According to PBE, fcc Ir (Fm-3m, No. 225) has a volume of 14.5 Å^3/atom. In experiments on Ir (Fm-3m), the volume is 14.15 Å³/atom (diffraction).

According to r2SCAN, orthorhombic sodium copper manganese selenide NaCuMn3Se4 (Pmn21, No. 31) has a formation energy per atom of -0.88 eV per atom.

According to HSE06, orthorhombic LiOH·H2O (Cmc21, No. 36) has a theoretical E_g^dir of 6.76 eV.

At the PBE level, triclinic manganese sulfide MnS3 (P-1, No. 2) shows a D_calc of 2.36 g/cm3, an E_compound − E_competing phases of 87 meV atom⁻¹ and a cohesive energy of 3.62 eV per atom.

At the MACE-MPA-0+D3(BJ) (machine-learned potential) level, a neutral Cl-on-I antisite in Cd2I3Cl (R-3m) (24-atom cell, from the pure elements) shows a formation energy E_f of -0.52 eV.

At the DD-r²SCANH level, KHCO2 (Cmcm) shows a theoretical electronic band gap of 9.14 eV.

At the r2SCAN level, LiPt2Ag2 (R-3m) shows a formation energy per atom of -0.28 eV per atom.

According to r2SCAN, TlZn(CN)3 (R-3c) has a formation energy per atom of 0.30 eV per atom.

According to r2SCAN, hexagonal lithium beryllium aluminum oxide LiBeAlO3 (P63mc, No. 186) has a volume of 7.6 Å^3/atom.

According to PBE0@PBE, the (100) facet of orthorhombic MgSiN2 (Pna21, No. 33) (13.2 Å slab) has a theoretical lowest direct bandgap of 4.389 eV. When MgSiN2 (Pna21) is measured, the smallest direct gap is 6.35 eV (film, optical transmittance).

At the r2SCAN level, cubic Ba2GaSbO6 (Fm-3m, No. 225) shows a D_calc of 7.13 g/cm3, an E_compound − E_competing phases of -7 meV atom⁻¹ and a cohesive energy of 5.07 eV per atom.

At the PBE level, tetragonal Li2Ca2AsSb (P4mm, No. 99) shows a lowest optical-branch frequency at the BZ center (negative for an imaginary mode) of -148.7 cm⁻¹.

According to HSE06@PBE, HgMgS2 (R3m) has a theoretical electronic band gap of 1.71 eV.

According to VASP (PBEsol with hybrid band edges), GaSe (dopant: Mg, doping density: 10^16.5/cm³, growth: 900 °C at anion share 1) has a base-10 logarithm of the hole concentration per cm³ of 14.43 and a log10(compensating charge concentration [cm^-3]) of 16.54.

According to PBE, LiBOF2 (Pna21) has a theoretical electronic band gap of 6.69 eV.

According to PBEsol+DMFT at 600 K, paramagnetic, rhombohedral lithium nickel rhodium oxide Li4NiRh3O8 (R-3m, No. 166) (double counting: following, kelvin: 600) has a PM-state E_gap (DMFT) of 0.0 eV, a DFT+DMFT mass enhancement factor of 1.3, a γ_DMFT per f.u. of 63.9 mJ/(mol K²), a max. long-lived local moment m_z (DMFT, PM phase) of 1.8 μB and a largest unscreened (instantaneous) local moment along one axis within DMFT of 1.89 μB.

According to r2SCAN, hexagonal rubidium scandium oxide RbScO2 (P63/mmc, No. 194) has a D_calc of 4.61 g/cm3 and a cohesive energy of 5.55 eV per atom.

According to Boltzmann equation in PET-MAD, on a structure that the potential relaxed and DFT didn't, monoclinic zinc platinum oxide Zn2Pt3O8 (C2/m, No. 12) (temperature: 300) has a coherence (tunnelling) conductivity normalised to total κ_L at 300 K (BTE, MLIP force constants) of 1 %, a relative weight of the four-phonon channel in the scattering of phonons that carry heat, from MLIP-based Boltzmann transport at 300 K of 6 % and a MLIP-BTE mean free path Λ_50 at 50% thermal conductivity accumulation at 300 K of 196.6 nm.

At the r2SCAN level, rhombohedral lithium copper sulfide Li5Cu9S9 (R3m, No. 160) (spin polarization neglected) shows a D_calc of 4.25 g/cm3, a cohesive energy of 3.68 eV per atom and a DOS at E_F of 0.456 per eV per atom.

According to r²SCAN+rVV10, monoclinic Cr(BF4)F (P2/c, No. 13) has a net magnetic moment μ of 0.00 μ_B/atom.

According to r²SCAN+rVV10, hexagonal potassium molybdenum sulfide KMo3S3 (P63/m, No. 176) has a minimum plasma frequency over polarization directions of 0.04 eV, a solar absorptance of a flat surface of 64 %, a plasmonic FOM (−Re ε/Im ε) at 633 nm of 0.00, an optical reflectivity at a wavelength of 633 nm of 34 %, a visible light transmittance of a film 10 nm thick of 45 % and a difference in %R between polarizations (λ = 633 nm) of 8 points.

According to PET-OMAD-S (machine-learned potential), SrCaCd4P4 (C2/m) has a VRH shear modulus G of 34.41 GPa, a VRH-averaged elastic modulus E of 85.63 GPa, a highest Γ-point phonon frequency of the simulation cell of 288.2 cm⁻¹, an alloy formation enthalpy from the P-3m1 parent compounds CaCd2P2 and SrCd2P2 of 4.367 meV atom⁻¹, a Hill-averaged Poisson ratio of 0.244 and a v_L (polycrystal) of 4.425 km s⁻¹.

According to r2SCAN, orthorhombic intermetallic MnRh (Pnma, No. 62) has a volume of 13.9 Å^3/atom. In the lab, MnRh (Pm-3m) shows a volume of 14.20 Å³/atom (diffraction).

At the SevenNet-l3i5 (machine-learned potential) level, orthorhombic Mg3NiSi2O8 (Pmc21, No. 26) shows a VRH shear modulus G of 70.84 GPa, a VRH-averaged elastic modulus E of 177.6 GPa, a Hill-averaged Poisson ratio of 0.253, a v_L (polycrystal) of 7.790 km s⁻¹, an aggregate shear-wave velocity V_S of 4.477 km s⁻¹ and a Debye temperature Θ_D from the average sound velocity of 674.0 K.